DFT results

At the r²SCAN+U+rVV10 level, Cr(OH)2F·H2O (space group P21) shows a density of 2.78 g/cm³. At the derived from G0W0 from r²SCAN (with r²SCAN's spin-orbit coupling added) level, demicheleite-(Br) (BiSBr) shows a computed mismatch between 2.3 eV and the gap by G0W0 with spin-orbit coupling of 0.05 eV. According to r²SCAN+rVV10, cubic Rb₂HgNiCl₆ (space group Fm3̄m, No. 225) has an energy above competing phases of 40 meV/atom. According to r2SCAN meta-GGA, monoclinic EuAlH₅ (space group P2₁, No. 4) has a volume of 9.9 Å³ per atom. At the DFT (PBE) level, tetragonal PtS (-1.5% [001] uniaxial strain) shows an energy relative to the unstrained cell of 2.438 meV/atom and a uniaxial stress, positive in tension of -2.727 GPa. According to r²SCAN+rVV10, trigonal BaMg₂IrH₈ (space group P3̄m1, No. 164) has a least plasma energy over polarisations of 2.93 eV, a share of sunlight that a flat surface absorbs of 59 %, a plasmonic quality −ε1/ε2 at 633 nm of 0.00, a reflectance at 633 nm of 3 %, a transmittance of daylight through a film 10 nm thick of 94 % and a contrast of the reflectance between polarisations at 633 nm of 1 points. According to VASP (PBEsol), magnesium-doped CuScO₂ with a dopant concentration of 10^19.3 cm⁻³, annealed at 550 °C after growth at 550 °C, an anion share of 0.53, a copper share of 1 and a hydrogen partial pressure of 10^−1.5 bar (remark: hydrogen from H2 or its compound with the anion, whichever gives it the lower chemical potential) has an acceptor level of 0.256 eV. According to HSE06 hybrid DFT, Sr2O(CO3) (space group Amm2) has a computed band gap of 3.72 eV. According to r2SCAN meta-GGA, orthorhombic La₂LuIr (space group Pnma, No. 62) (spin-paired calculation) has a volume of 29.6 Å³ per atom. According to DFT (PBE), rhombohedral DyPdPtIn (space group R3̄m, No. 166) has a density of 12.21 g/cm³ and a states at Fermi level of 0.50 per eV per atom. According to DFT (PBE), the trigonal In₂NP (112̄0) surface (space group P3m1, No. 156) (thickness t = 3.9 Å) has a mean distance to the nearest neighbour of 2.177 Å, a distance between the film's outermost nuclei of 3.027 Å and a shortest distance between two atoms of 2.068 Å. According to r2SCAN meta-GGA, Mo4CuAs4 (space group I4/m) has a density of 8.34 g/cm³, an energy above competing phases of 93 meV/atom, a cohesive energy of 4.39 eV/atom and a states at Fermi level of 0.63 per eV per atom. At the r2SCAN meta-GGA level, Rb2Po2O5 (space group P21/c) shows a formation energy of -1.35 eV per atom. According to DFT (PBEsol), antiperovskite Na₃OCl has a volume of 18.1 Å³ per atom. In experiments on it, the volume is 18.18 Å³/atom (diffraction). At the linear response in r²SCAN level, hexagonal Hf₃Rh₃Ge₂Si (space group P6̄2m, No. 189) shows an electron-phonon coupling λ of 0.88. According to r²SCAN+rVV10, BaCdSbP (space group P4/nmm) has a density of 5.94 g/cm³, an energy above competing phases of 35 meV/atom, a cohesive energy of 3.26 eV/atom and a states at Fermi level of 0.08 per eV per atom.